Calculated properties

Q: What does PBEsol give for Ta2Te (P4/nmm)?
A: The resistivity at 300 K is 142.7 μΩ cm.

Task: estimate the r²SCAN result for lithium iron arsenide (P-62m).
Answer: density 5.01 g/cm³, cohesive energy 3.44 eV/atom and states at Fermi level 0.316 per eV per atom

Q: What does r²SCAN give for O2 Tl5 (P-3m1)?
A: The width of the hyperbolic range of photon energy is 0.13 eV, the chroma C* is 7, the lightness L* is 67, the redness a* is -7, the yellowness b* is 0.00 and the least plasma energy over polarisations is 2.22 eV.

Task: estimate the PBE result for an aluminum-for-lead substitution in C2 Pb1 Si1 (P-4m2) (1/8 substitution) (remark: doubtful: it includes the strain energy of another functional's geometry).
Answer: substitution energy -2.69 eV

Q: What does PBEsol give for C2 Ta1 V1 (R3m)?
A: The lowest optical phonon at the zone centre (negative if imaginary) is 118.3 cm⁻¹, the resistivity from phonons at 300 K (in the basal plane) is 28.05 μΩ cm, the resistivity from phonons at 300 K (along c) is 40.34 μΩ cm, the electron-phonon coupling constant λ is 0.555 and the electrons' mean free path at 300 K is 4.054 nm.

Task: estimate the r2SCAN+rVV10 result for Cl1 Gd1 O4 Sb2 (P4/mmm).
Answer: density 6.64 g/cm³ and cohesive energy 5.05 eV/atom

Task: estimate the PBEsol result for L12 TiPd3 (uniaxial [001] strain of +1.6%, laterally clamped) (remark: doubtful).
Answer: density of states within about 0.2 eV of the Fermi level 0.331 states/eV per atom

Task: estimate the r2SCAN+rVV10 result for C7 P1 Sr2 (P-1).
Answer: volume 15.4 Å³/atom

Task: estimate the r²SCAN result for L10 NiCu (P4/mmm) (remark: doubtful: it includes the strain energy of another functional's geometry).
Answer: formation energy 0.08 eV/atom

Task: estimate the r²SCAN result for LuTaC2 (R-3m).
Answer: magnetic moment 0.00 μB/atom

Q: What does r²SCAN give for O11 V5 (C2/m) (remark: the magnetic order is undecided)?
A: The magnetic moment is 0.19 μB/atom.

Task: estimate the PBEsol result for sodium hexafluoroantimonate (Fm-3m).
Answer: lowest optical phonon at the zone centre (negative if imaginary) -26.00 cm⁻¹

Q: What does r²SCAN give for As2 Mo2 Sr1 (I4/mmm)?
A: The surface energy of the lowest termination of the easiest face is 0.68 J/m² and the work function of the lowest termination of the easiest face is 1.96 eV.

Task: estimate the mBJ result for monoclinic indium tantalate.
Answer: electron effective mass 1.21 m_e

Task: estimate the G0W0 from r2SCAN, before the exciton result for Cs2 H6 Mg1 Sr1 (Fm-3m).
Answer: computed band gap by G0W0, before the exciton 5.39 eV

Task: estimate the LDA result for Ni1 Pd1 Sc2 (Fm-3m).
Answer: formation energy -0.71 eV/atom

Task: estimate the HSE06 result for phenakite-type Be2GeO4.
Answer: computed least direct gap 6.25 eV

Task: estimate the r²SCAN result for B4 C2 Pa1 Th1 (Pmm2).
Answer: resistivity at 300 K 23.6 μΩ cm

Q: What does LDA give for NbRu2Ir (P4/mmm)?
A: The formation energy is -0.33 eV/atom.

Task: estimate the HSE06 result for Li1 P1 Se2 (Cc).
Answer: volume 21.8 Å³/atom

Q: What does MACE-MPA-0 (machine-learned potential) give for CsCl-type ScPt?
A: The formation energy is -1.23 eV/atom.
In experiments on ScPt (Pm-3m), the formation enthalpy is -209.6 kJ/mol.

Task: estimate the HSE06 result for Cs2 F6 Te1 (P31c).
Answer: computed least direct gap 6.01 eV, density 4.19 g/cm³ and energy above competing phases -10 meV/atom

Task: estimate the r²SCAN result for Ti3NiB2 (Amm2).
Answer: density 5.38 g/cm³, energy above competing phases 53 meV/atom, cohesive energy 5.86 eV/atom and states at Fermi level 0.66 per eV per atom

Q: What does HSE06 give for As1 Cl1 Hf1 O4 (C2/c)?
A: The computed least direct gap is 5.97 eV.

Task: estimate the r2SCAN+rVV10 result for Tb1 Te5 Tl4 (R-3m).
Answer: density 8.05 g/cm³ and states at Fermi level 0.409 per eV per atom

Q: What does PET-OMat-S (machine-learned potential) give for Al1 Ru3 (Immm) (remark: without LO-TO splitting)?
A: The highest zone-center phonon is 390 cm-1.

Task: estimate the PBEsol result for La2O2Te (I4/mmm) (+1.5% biaxial strain in the (001) plane).
Answer: lowest optical phonon at the zone centre (negative if imaginary) 70.36 cm⁻¹, mean lattice thermal conductivity at 300 K 6.705 W/(m K), lattice thermal conductivity across the c axis at 300 K 8.139 W/(m K), lattice thermal conductivity along the c axis at 300 K 3.837 W/(m K) and mean lattice thermal conductivity at 300 K with a single isotope of each element 6.866 W/(m K)

Task: estimate the TASK result for Ag1 C1 N1 O1 (R3m) (remark: doubtful).
Answer: hole mass (harmonic mean over directions) 1.336 m_e

Q: What does r2SCAN0 give for potassium hexafluorosilicate (P-3m1)?
A: The volume is 13.1 Å³/atom.
As measured, K2SiF6 (Fm-3m) has a volume of 14.99 Å³/atom (diffraction).

Q: What does a learned potential, quasi-harmonic to first order, on a structure that the potential relaxed and DFT didn't give for P2 S6 Ti1 (Fdd2)?
A: The thermal expansion along c at 300 K by a learned potential is 4.9 10⁻⁶/K.

Q: What does PBEsol give for zinc thioaluminate (Fd-3m)?
A: The density is 3.312 g/cm³, the mean distance to the nearest neighbour is 2.343 Å, the lattice constant a is 9.976 Å and the mean distance from the S site to its 4 nearest neighbours is 2.384 Å.
When it is measured, the density is 3.306 g/cm³ (spinel, X-ray density) and a = 9.988 Å (α, spinel).

Q: What does r2SCAN+D3(BJ) give for Zn substituting for Hg in HgSe (P3221) (1 in 12)?
A: The computed widest gap near the Fermi level is 1.021 eV and the computed gap between filled and empty levels is 1.021 eV.
In experiments on undoped HgSe (F-43m), the band gap is 0.0 eV (zero-gap material).